DFT results

Compound, Case, Functional, Calculated band-gap energy [eV], experiment
layered perovskite Sr₂TiO₄, "-1.5% uniaxial strain along [001], other dimensions held", DFT (LDA), 1.95, "unstrained Sr2TiO4 (I4/mmm): band gap 3.25 eV (powder, photoelectrochemical photocurrent spectrum)"